Crystal & Symmetry & Method & Remark & Result & experiment \\
\hline
ordered Cd0.5Zn0.5S2C2N2 & I-4 & DFT (r2SCAN) & - & slope of Eg versus pressure -124 meV/GPa; calculated slope of Eg versus the natural logarithm of volume 0.70 eV; calculated hydrostatic deformation potential of the lowest direct gap (dE/d ln V) 1.27 eV; bulk modulus of elasticity 5.6 GPa & - \\
PtZnMgO4 & Imma & DFT (r2SCAN) & - & slope of Eg versus pressure 11.2 meV/GPa; calculated slope of Eg versus the natural logarithm of volume -1.79 eV; calculated hydrostatic deformation potential of the lowest direct gap (dE/d ln V) -1.79 eV; bulk modulus of elasticity 160 GPa & - \\
GaNaK2P2 & Ibam & r²SCAN+rVV10 & - & slope of Eg versus pressure 25.7 meV/GPa; calculated slope of Eg versus the natural logarithm of volume -0.73 eV; bulk modulus of elasticity 28.4 GPa & - \\
Mn4La2Ba2O11 & Cmmm & r²SCAN+U & - & slope of Eg versus pressure -9.9 meV/GPa; calculated slope of Eg versus the natural logarithm of volume 1.43 eV; calculated hydrostatic deformation potential of the lowest direct gap (dE/d ln V) -0.35 eV; volume dependence of the magnetic moment, ∂ln m/∂ln V 0.21; bulk modulus of elasticity 145 GPa & - \\
C7H4FeN3O2S2 & P-1 & r²SCAN+rVV10 & - & slope of Eg versus pressure -75.6 meV/GPa; calculated slope of Eg versus the natural logarithm of volume 0.90 eV; calculated hydrostatic deformation potential of the lowest direct gap (dE/d ln V) 0.62 eV; volume dependence of the magnetic moment, ∂ln m/∂ln V 0.23; bulk modulus of elasticity 11.9 GPa & - \\
BaCu3Ti4O12 & Im-3 & DFT (r2SCAN) & - & slope of Eg versus pressure 0.1 meV/GPa; calculated slope of Eg versus the natural logarithm of volume -0.03 eV; calculated hydrostatic deformation potential of the lowest direct gap (dE/d ln V) -0.03 eV; volume dependence of the magnetic moment, ∂ln m/∂ln V 0.23; bulk modulus of elasticity 220 GPa & - \\
GdCr3(BO3)4 (gadolinium chromium borate) & R32 & r²SCAN+U & - & slope of Eg versus pressure 21.9 meV/GPa; calculated slope of Eg versus the natural logarithm of volume -4.02 eV; calculated hydrostatic deformation potential of the lowest direct gap (dE/d ln V) -4.39 eV; volume dependence of the magnetic moment, ∂ln m/∂ln V 0.09; bulk modulus of elasticity 183 GPa & - \\
Nb12MoO33 & P1 & DFT (r2SCAN) & - & slope of Eg versus pressure 10.3 meV/GPa; calculated slope of Eg versus the natural logarithm of volume -1.75 eV; calculated hydrostatic deformation potential of the lowest direct gap (dE/d ln V) -1.72 eV; bulk modulus of elasticity 170 GPa & - \\
half-Heusler NiErSb & - & DFT (r2SCAN) & 4f levels left out & slope of Eg versus pressure 5.3 meV/GPa; calculated slope of Eg versus the natural logarithm of volume -0.54 eV; calculated hydrostatic deformation potential of the lowest direct gap (dE/d ln V) -1.74 eV; bulk modulus of elasticity 103 GPa & - \\
Ba2Mn3Se6O18 & P21/c & r²SCAN+U & - & slope of Eg versus pressure -50.7 meV/GPa; calculated slope of Eg versus the natural logarithm of volume 2.17 eV; calculated hydrostatic deformation potential of the lowest direct gap (dE/d ln V) 2.11 eV; volume dependence of the magnetic moment, ∂ln m/∂ln V 0.09; bulk modulus of elasticity 42.7 GPa & - \\
InS (indium monosulfide) & I4/mmm & DFT (r2SCAN) & - & slope of Eg versus pressure -25.9 meV/GPa; calculated slope of Eg versus the natural logarithm of volume 1.72 eV; calculated hydrostatic deformation potential of the lowest direct gap (dE/d ln V) -4.49 eV; bulk modulus of elasticity 66.5 GPa & - \\
Bi2NiAlO6 & R3 & r²SCAN+U & - & slope of Eg versus pressure -15.4 meV/GPa; calculated slope of Eg versus the natural logarithm of volume 1.94 eV; calculated hydrostatic deformation potential of the lowest direct gap (dE/d ln V) 0.61 eV; volume dependence of the magnetic moment, ∂ln m/∂ln V 0.32; bulk modulus of elasticity 126 GPa & - \\
Sr4Mg3F14 & P-62m & DFT (r2SCAN) & - & slope of Eg versus pressure 69.9 meV/GPa; calculated slope of Eg versus the natural logarithm of volume -5.55 eV; calculated hydrostatic deformation potential of the lowest direct gap (dE/d ln V) -5.55 eV; bulk modulus of elasticity 79.4 GPa & - \\
KC6HO4Cl2·2H2O & P21/c & r²SCAN+rVV10 & - & slope of Eg versus pressure -14.0 meV/GPa; calculated slope of Eg versus the natural logarithm of volume 0.29 eV; calculated hydrostatic deformation potential of the lowest direct gap (dE/d ln V) 0.25 eV; bulk modulus of elasticity 20.7 GPa & - \\
C15H11N3O3 & Cc & r²SCAN+rVV10 & - & slope of Eg versus pressure -103 meV/GPa; calculated slope of Eg versus the natural logarithm of volume 1.31 eV; calculated hydrostatic deformation potential of the lowest direct gap (dE/d ln V) 1.29 eV; bulk modulus of elasticity 12.8 GPa & - \\
V7P6O24 & P-1 & r²SCAN+U & - & slope of Eg versus pressure -4.2 meV/GPa; calculated slope of Eg versus the natural logarithm of volume 0.52 eV; calculated hydrostatic deformation potential of the lowest direct gap (dE/d ln V) 0.32 eV; volume dependence of the magnetic moment, ∂ln m/∂ln V 0.07; bulk modulus of elasticity 123 GPa & - \\
Cu2Li2NaO4 & C2/m & DFT (r2SCAN) & - & slope of Eg versus pressure -5.7 meV/GPa; calculated slope of Eg versus the natural logarithm of volume 0.34 eV; calculated hydrostatic deformation potential of the lowest direct gap (dE/d ln V) 0.29 eV; volume dependence of the magnetic moment, ∂ln m/∂ln V 0.11; bulk modulus of elasticity 58.9 GPa & - \\
InFeF6 & P-31c & r²SCAN+U & - & slope of Eg versus pressure -18.1 meV/GPa; calculated slope of Eg versus the natural logarithm of volume 0.76 eV; calculated hydrostatic deformation potential of the lowest direct gap (dE/d ln V) 0.34 eV; volume dependence of the magnetic moment, ∂ln m/∂ln V -0.01; bulk modulus of elasticity 41.9 GPa & - \\
S (sulfur) & P212121 & r²SCAN+rVV10 & - & slope of Eg versus pressure -169 meV/GPa; calculated slope of Eg versus the natural logarithm of volume 1.63 eV; calculated hydrostatic deformation potential of the lowest direct gap (dE/d ln V) 0.90 eV; bulk modulus of elasticity 9.6 GPa & S (Fddd): bulk modulus = 7.8 GPa (298 K); S (orthorhombic, Fddd): pressure slope of the gap = -74 meV/GPa (298 K, indirect gap, up to 25 GPa, optical absorption) \\
CaSiF6 (calcium hexafluorosilicate) & Fm-3m & DFT (r2SCAN) & - & slope of Eg versus pressure 60.5 meV/GPa; calculated slope of Eg versus the natural logarithm of volume -4.24 eV; calculated hydrostatic deformation potential of the lowest direct gap (dE/d ln V) -4.24 eV; bulk modulus of elasticity 70.1 GPa & - \\
LiRbSeO4 & P63 & DFT (r2SCAN) & - & slope of Eg versus pressure 69.4 meV/GPa; calculated slope of Eg versus the natural logarithm of volume -2.35 eV; calculated hydrostatic deformation potential of the lowest direct gap (dE/d ln V) -2.55 eV; bulk modulus of elasticity 33.8 GPa & - \\
AlPSe & C2/m & r²SCAN+rVV10 & - & slope of Eg versus pressure -101 meV/GPa; calculated slope of Eg versus the natural logarithm of volume 1.68 eV; calculated hydrostatic deformation potential of the lowest direct gap (dE/d ln V) 1.58 eV; bulk modulus of elasticity 16.6 GPa & - \\
K3PdH3 & P42/mnm & DFT (r2SCAN) & - & slope of Eg versus pressure 4.7 meV/GPa; calculated slope of Eg versus the natural logarithm of volume -0.08 eV; bulk modulus of elasticity 16.6 GPa & - \\
C2H6BaN8O4 & C2/c & r²SCAN+rVV10 & - & slope of Eg versus pressure -40.4 meV/GPa; calculated slope of Eg versus the natural logarithm of volume 1.46 eV; calculated hydrostatic deformation potential of the lowest direct gap (dE/d ln V) 1.57 eV; bulk modulus of elasticity 36.1 GPa & - \\
YAlO3 (yttrium orthoaluminate) & Cmcm & DFT (r2SCAN) & - & slope of Eg versus pressure 10.9 meV/GPa; calculated slope of Eg versus the natural logarithm of volume -1.27 eV; calculated hydrostatic deformation potential of the lowest direct gap (dE/d ln V) -1.27 eV; bulk modulus of elasticity 117 GPa & YAlO3 (Pnma): bulk modulus = 192 GPa (isothermal equation of state from diffraction to 8.8 GPa) \\
BaTeF & C2/m & r²SCAN+rVV10 & - & slope of Eg versus pressure -8.1 meV/GPa; calculated slope of Eg versus the natural logarithm of volume 0.31 eV; calculated hydrostatic deformation potential of the lowest direct gap (dE/d ln V) 1.36 eV; bulk modulus of elasticity 38.2 GPa & - \\
Y3CeS6 & P21/m & DFT (r2SCAN) & - & slope of Eg versus pressure -69.9 meV/GPa; calculated slope of Eg versus the natural logarithm of volume 5.15 eV; calculated hydrostatic deformation potential of the lowest direct gap (dE/d ln V) 5.22 eV; volume dependence of the magnetic moment, ∂ln m/∂ln V 0.21; bulk modulus of elasticity 73.8 GPa & - \\
MgCl2·10H2O & C2/m & r²SCAN+rVV10 & - & slope of Eg versus pressure 186 meV/GPa; calculated slope of Eg versus the natural logarithm of volume -3.92 eV; calculated hydrostatic deformation potential of the lowest direct gap (dE/d ln V) -3.44 eV; bulk modulus of elasticity 21.1 GPa & - \\
Ca4Ti3O10 & I4/mmm & DFT (r2SCAN) & - & slope of Eg versus pressure 9.2 meV/GPa; calculated slope of Eg versus the natural logarithm of volume -1.59 eV; calculated hydrostatic deformation potential of the lowest direct gap (dE/d ln V) -0.94 eV; bulk modulus of elasticity 174 GPa & - \\
ScYO2S & P21/m & DFT (r2SCAN) & - & slope of Eg versus pressure 4.6 meV/GPa; calculated slope of Eg versus the natural logarithm of volume -0.30 eV; bulk modulus of elasticity 66.0 GPa & - \\
C12H12BF2N3O & P-1 & r²SCAN+rVV10 & - & slope of Eg versus pressure -94.2 meV/GPa; calculated slope of Eg versus the natural logarithm of volume 1.25 eV; calculated hydrostatic deformation potential of the lowest direct gap (dE/d ln V) 1.18 eV; bulk modulus of elasticity 13.3 GPa & - \\
TaScBa2Se6 & Fm-3m & r²SCAN+rVV10 & - & slope of Eg versus pressure -25.4 meV/GPa; calculated slope of Eg versus the natural logarithm of volume 1.68 eV; calculated hydrostatic deformation potential of the lowest direct gap (dE/d ln V) 1.68 eV; bulk modulus of elasticity 66.2 GPa & - \\